formula  symmetry  system  functional  result  experimental value
C24H20CuN14O6  P-1  -  HSE06  computed min. direct gap 3.59 eV  -
In4GaBr5  I4/m  -  r2SCAN+rVV10  computed min. direct gap 1.51 eV  -
NiCrO4·H2O  C2/c  -  HSE06  computed min. direct gap 3.37 eV  -
Tl4In2TeSe4  Cmc21  -  HSE06+D3  computed min. direct gap 1.60 eV; computed band gap with SOC 1.38 eV; theoretical density 7.42 g/cm³; energy above the convex hull of competing phases 62 meV/atom  -
SrGe7N10  Pc  -  r²SCAN  computed min. direct gap 2.91 eV  -
Ag3CuSi2Te6  P1  -  HSE06  computed min. direct gap 1.02 eV  -
LiCu3TiS4  P-43m  -  HSE06  computed min. direct gap 3.03 eV; computed band gap with SOC 2.54 eV  band gap = 2.23 eV (powder, diffuse reflectance)
AuCl5  Cmcm  -  HSE06  computed min. direct gap 1.83 eV; computed band gap with SOC 1.89 eV; computed direct gap E_g,dir with spin-orbit coupling included 1.89 eV  -
marcasite-type OsP2  Pnnm  on the r2SCAN structure  G0W0@r2SCAN  computed min. direct gap 1.51 eV  -
ZnBeS2  R3m  -  HSE06+D3  computed min. direct gap 4.60 eV; theoretical density 3.49 g/cm³; energy above the convex hull of competing phases 62 meV/atom  -
SbBO3  Cc  -  r2SCAN+rVV10  computed min. direct gap 4.14 eV; computed band gap with SOC 3.83 eV  -
C12H6Br4  C2/c  -  HSE06  computed min. direct gap 3.98 eV; computed band gap with SOC 3.98 eV  -
KMoP2O7  P21/c  -  HSE06  computed min. direct gap 4.14 eV  -
tetragonal NaBH4  P42/nmc  -  PBE0  computed min. direct gap 8.41 eV  -
LiCa2AcSe4  P2/m  -  r2SCAN+rVV10  computed min. direct gap 1.88 eV; computed band gap with SOC 1.79 eV  -
famatinite Cu3SbS4  I-42m  -  HSE06  computed min. direct gap 0.82 eV; computed band gap with SOC 0.81 eV; theoretical density 4.64 g/cm³; energy above the convex hull of competing phases -35 meV/atom  band gap = 0.9 eV (tetragonal famatinite, ceramic, 300 K, diffuse reflectance), band gap = 0.74 eV (famatinite, 298 K), density = 4.69 g/cm³ (famatinite, 299 K, X-ray cell volume)
NaPu(SO4)2  I-4  -  HSE06  computed min. direct gap 3.62 eV  -
AlVCl6  C2/c  -  HSE06  computed min. direct gap 2.88 eV  -
NpHO  R-3m  -  r²SCAN  computed min. direct gap 0.94 eV; computed band gap with SOC 0.73 eV  -
Cs2W2O7  P21/c  -  r²SCAN  computed min. direct gap 3.57 eV; computed band gap with SOC 3.10 eV  -
C5H7Cl2N5  Pnma  -  HSE06  computed min. direct gap 3.81 eV; computed band gap with SOC 3.81 eV  -
Cd6InSb4I3  I-4m2  -  r2SCAN+rVV10  computed min. direct gap 0.76 eV  -
Sr2(PO4)I  P21/c  -  HSE06  computed min. direct gap 5.37 eV; computed band gap with SOC 5.09 eV; computed direct gap E_g,dir with spin-orbit coupling included 5.09 eV  -
YNb3O6  P6322  -  HSE06  computed min. direct gap 2.36 eV; computed band gap with SOC 2.27 eV  -